Computed values

compound, symmetry, system, theory, remark, result, expt.
TaS2IBr, P-1, -, rVV10, doubtful, hole mass (harmonic mean over directions) 1.637 m_e, -
Y2S2Se, C2, -, GGA-PBEsol, -, hole mass (harmonic mean over directions) 0.449 m_e; energy relative to the Immm order 15.59 meV/atom, -
Mg2Pb5Se2Te5, R3m, -, r²SCAN, doubtful: the gap is so narrow that the bands may be inverted, hole mass (harmonic mean over directions) 0.938 m_e, -
PbCdSSe, P3m1, -, GGA-PBEsol, -, hole mass (harmonic mean over directions) 0.703 m_e; shear modulus (Hill average) 16.32 GPa; Young's modulus (Hill average) 44.06 GPa; elastic constant C11 75.77 GPa; elastic constant C12 34.22 GPa, -
Cs2SnCl6, P-3m1, -, r2SCAN+SOC, doubtful, hole mass (harmonic mean over directions) 3.189 m_e, -
ZnHfSiO5, C2/c, -, GGA-PBEsol, doubtful, hole mass (harmonic mean over directions) 3.163 m_e, -
Si2HCl5, P21/c, +2.4% uniaxial strain along [001], r2SCAN+D3(BJ), -, hole mass (harmonic mean over directions) 2.898 m_e, -
BaNiO2, Cmcm, +2.4% biaxial strain in the (100) plane, GGA-PBEsol, doubtful, hole mass (harmonic mean over directions) 1.344 m_e, -
C16H14IN3S2, P1, -, rVV10, doubtful: the cell isn't fully relaxed, hole mass (harmonic mean over directions) 6.830 m_e, -
SrCaBr4, Cmmm, -, LDA, -, hole mass (harmonic mean over directions) 1.667 m_e, -
LiNbO3-type MgTiO3, R3c, -, LDA+U, -, hole mass (harmonic mean over directions) 1.690 m_e, -
Lu2HfO5, Cmcm, -, r²SCAN, -, hole mass (harmonic mean over directions) 1.676 m_e, -
Ca4As2HBr, R-3m, -, rMS-RPBEl, -, hole mass (harmonic mean over directions) 0.767 m_e, -
HgGeO3, R-3c, -, r2SCAN+D3(BJ), -, hole mass (harmonic mean over directions) 1.994 m_e, -
SnS, P21/m, -, rev-vdW-DF2, -, hole mass (harmonic mean over directions) 0.130 m_e, "SnS (orthorhombic, Pnma): hole mass 0.95 m_e (density-of-states)"
half-Heusler YNiBi, -, at 8 GPa, GGA-PBEsol, doubtful: the gap is so narrow that the bands may be inverted, hole mass (harmonic mean over directions) 0.228 m_e, "YNiBi (F-43m) at ambient pressure: hole mass 0.4 m_e (powder, 300 K, density-of-states mass from Seebeck and Hall data)"
ordered Mg0.125Cd0.25Zn0.625Te, P3m1, -, r²SCAN, doubtful: two programs disagree under PBEsol, hole mass (harmonic mean over directions) 0.346 m_e, -
MgZn3S2Te2, Amm2, -, GGA-PBEsol, -, hole mass (harmonic mean over directions) 0.315 m_e; shear modulus (Hill average) 23.01 GPa; Young's modulus (Hill average) 60.61 GPa; Poisson's ratio (Hill average) 0.317; longitudinal speed of sound in a polycrystal 4.314 km/s, -
cubic KTaO3, -, -, rev-vdW-DF2, doubtful, hole mass (harmonic mean over directions) 1.401 m_e, -
GaAlPAs, P3m1, -, GGA-PBEsol, -, hole mass (harmonic mean over directions) 0.195 m_e, -
BaCa3O4, P63/mmc, -, GGA-PBEsol, -, hole mass (harmonic mean over directions) 0.690 m_e; shear modulus (Hill average) 43.62 GPa; Young's modulus (Hill average) 113.5 GPa; elastic constant C11 152.8 GPa; elastic constant C12 80.92 GPa; elastic constant C13 36.43 GPa, -
ordered Cs0.75Na0.25S, Immm, -, MS2, -, hole mass (harmonic mean over directions) 1.390 m_e, -
ordered AgZnAl0.5In0.5Se3, P1, -, TASK, doubtful, hole mass (harmonic mean over directions) 0.951 m_e, -
Ba3Sr3Bi2SbCl3, Cm, -, r²SCAN, -, hole mass (harmonic mean over directions) 0.571 m_e; shear modulus (Hill average) 9.09 GPa; Young's modulus (Hill average) 23.63 GPa; energy of mixing from BaSrSbCl and BaSrBiCl in the R3m structure -0.307 meV/atom; Poisson's ratio (Hill average) 0.300; longitudinal speed of sound in a polycrystal 2.580 km/s, -
Zr2PtS4Se2, P3m1, -, optB88-vdW, -, hole mass (harmonic mean over directions) 1.426 m_e, -
C4H12Br4FeAs, F-43m, -, HSEsol, -, hole mass (harmonic mean over directions) 1.245 m_e; largest spin moment on one atom 3.989 μB, -
Ag5H4F, R-3m, -, r²SCAN, -, hole mass (harmonic mean over directions) 0.257 m_e, -
W2MoS4Te2, Cm, "two-dimensional (2D) nanosheet, 2 layers", r2SCAN+rVV10, -, hole mass (harmonic mean over directions) 2.338 m_e, -
As2Se3, C2/m, -, MS-B86bl, doubtful, hole mass (harmonic mean over directions) 0.507 m_e, -
ordered Ga0.875Al0.125N, Cm, -, mBJ, -, hole mass (harmonic mean over directions) 0.605 m_e, -
Ba2PdS, Imma, -, r²SCAN, -, hole mass (harmonic mean over directions) 0.152 m_e; energy relative to the R-3m order -7.538 meV/atom, -
SrGeV2O8, C2/m, -, mBEEF, -, hole mass (harmonic mean over directions) 1.979 m_e, -